compound	symmetry	case	theory	remark	result	measured
rock-salt titanium(IV) carbide	Fm-3m, no. 225	-	GGA-PBE	-	near-Fermi-level density of states (DOS, window half-width ≈ 0.4 eV) 0.164 states/eV per atom; Drude plasma energy ħω_p averaged over directions 3.585 eV; orientation-averaged ρλ product 23.48 10⁻¹⁶ Ω m²	-
monoclinic Sn<sub>2</sub>PbSiGe<sub>4</sub>	Pm, no. 6	bismuth atom occupying a tin lattice site (next to 4 Ge), 25% Bi-doped	BLYP	-	near-Fermi-level density of states (DOS, window half-width ≈ 0.4 eV) 0.280 states/eV per atom	-
tetragonal NiAl<sub>2</sub>	I4/mmm, no. 139	neutral carbon interstitial, 27-atom supercell	GGA-PBEsol	-	near-Fermi-level density of states (DOS, window half-width ≈ 0.4 eV) 0.334 states/eV per atom	-
hexagonal NbWSe<sub>2</sub>Te<sub>2</sub>	P-6m2, no. 187	bromine atom occupying a selenium lattice site, site fraction 1/8	rev-vdW-DF2	-	near-Fermi-level density of states (DOS, window half-width ≈ 0.4 eV) 0.600 states/eV per atom	-
tetragonal Sr<sub>2</sub>TiRuO<sub>6</sub>	P4/mmm, no. 123	-	DFT-LDA	-	near-Fermi-level density of states (DOS, window half-width ≈ 0.4 eV) 0.343 states/eV per atom	-
tetragonal W<sub>3</sub>CrO<sub>12</sub>	P4/mmm, no. 123	-	LAK	-	near-Fermi-level density of states (DOS, window half-width ≈ 0.4 eV) 0.276 states/eV per atom	-
Y2CF	R-3m	-	optB88-vdW	-	near-Fermi-level density of states (DOS, window half-width ≈ 0.4 eV) 0.388 states/eV per atom	-
trigonal niobium disilicide (NbSi<sub>2</sub>)	P3<sub>2</sub>12, no. 153	neutral oxygen interstitial, 27-atom supercell	GGA-PBEsol	-	near-Fermi-level density of states (DOS, window half-width ≈ 0.4 eV) 0.295 states/eV per atom	-
body-centered cubic elemental sodium	-	-	GGA-PBEsol	-	near-Fermi-level density of states (DOS, window half-width ≈ 0.4 eV) 0.467 states/eV per atom; Voigt–Reuss–Hill shear modulus 2.82 GPa; aggregate Young's modulus Y (VRH) 7.56 GPa; C<sub>11</sub> 8.86 GPa; C<sub>12</sub> 7.42 GPa; C<sub>44</sub> 6.36 GPa	shear modulus = 2.1 GPa (Voigt-Reuss-Hill average of measured elastic constants), Young's modulus = 6.8 GPa (bcc, 298 K), C11 = 7.59 GPa (single crystal, 298 K), C12 = 6.2 GPa (bcc, 298 K), C44 = 4.3 GPa
Li2Cu4BiAsO8	P4mm	-	GGA-PBE	doubtful	near-Fermi-level density of states (DOS, window half-width ≈ 0.4 eV) 0.362 states/eV per atom	-
ZrMoS4	Pmma	neutral S-on-Mo antisite, 24-atom cell	rSCAN	-	near-Fermi-level density of states (DOS, window half-width ≈ 0.4 eV) 0.437 states/eV per atom	-
A15 niobium stannide	-	-	GGA-PBEsol	doubtful	near-Fermi-level density of states (DOS, window half-width ≈ 0.4 eV) 1.064 states/eV per atom	-
HfNb5N6	C2/m	+1.5% uniaxial strain along [100], other dimensions held	GGA-PBE	-	near-Fermi-level density of states (DOS, window half-width ≈ 0.4 eV) 0.378 states/eV per atom; energy relative to the unstrained structure 3.628 meV atom⁻¹; uniaxial stress σ (positive in tension) 6.815 GPa	-
rhombohedral CoNiSi<sub>4</sub>	R-3m, no. 166	neutral silicon monovacancy (10-fold site), 24-atom supercell	vdW-DF-cx	-	near-Fermi-level density of states (DOS, window half-width ≈ 0.4 eV) 0.299 states/eV per atom	-
orthorhombic ordered Hf<sub>0.5</sub>Ti<sub>0.5</sub>B<sub>2</sub>	Pmmm, no. 47	-	MS2	-	near-Fermi-level density of states (DOS, window half-width ≈ 0.4 eV) 0.119 states/eV per atom	-
ZrTiSnSe<sub>6</sub>	-	iodine atom occupying a selenium lattice site (next to 2 Sn and 1 Ti) in a sheet, 16.7% I-doped	GGA-PBEsol	-	near-Fermi-level density of states (DOS, window half-width ≈ 0.4 eV) 0.281 states/eV per atom	-
cubic TaMo	Pm-3m, no. 221	-	GGA-PBE	-	near-Fermi-level density of states (DOS, window half-width ≈ 0.4 eV) 0.702 states/eV per atom; ΔE<sub>mix</sub> vs. Im-3m Mo and Im-3m Ta -188.4 meV atom⁻¹	-
MoW3	Fm-3m	-	GGA-PBE	-	near-Fermi-level density of states (DOS, window half-width ≈ 0.4 eV) 0.509 states/eV per atom	-
LuPdIn	P31m	neutral Pd vacancy (next to 6 In and 3 Lu), 27-atom cell	r²SCAN	-	near-Fermi-level density of states (DOS, window half-width ≈ 0.4 eV) 0.532 states/eV per atom	-
Ge5Sn7	Pmm2	-	rev-vdW-DF2	doubtful	near-Fermi-level density of states (DOS, window half-width ≈ 0.4 eV) 0.111 states/eV per atom	-
rhombohedral YTl	R-3m, no. 166	-	LAK	-	near-Fermi-level density of states (DOS, window half-width ≈ 0.4 eV) 0.561 states/eV per atom	-
tetragonal TlCd	P4/mmm, no. 123	-	GGA-PBEsol	-	near-Fermi-level density of states (DOS, window half-width ≈ 0.4 eV) 0.422 states/eV per atom; Voigt–Reuss–Hill shear modulus 5.09 GPa; aggregate Young's modulus Y (VRH) 14.64 GPa; maximum phonon frequency at Γ (simulation cell) 94.58 cm^-1; VRH Poisson's ratio 0.439; longitudinal wave velocity of the polycrystalline aggregate 2.114 km/s	-
cubic copper disulphide (CuS<sub>2</sub>)	Pa-3, no. 205	-	GGA-PBEsol	-	near-Fermi-level density of states (DOS, window half-width ≈ 0.4 eV) 0.494 states/eV per atom; Voigt–Reuss–Hill shear modulus 40.59 GPa; aggregate Young's modulus Y (VRH) 106.4 GPa; C<sub>11</sub> 138.6 GPa; C<sub>12</sub> 71.32 GPa; C<sub>44</sub> 46.01 GPa	-
PtGe2	Pnnm	neutral Pt-on-Ge antisite, 24-atom cell	vdW-DF-cx	-	near-Fermi-level density of states (DOS, window half-width ≈ 0.4 eV) 0.418 states/eV per atom	-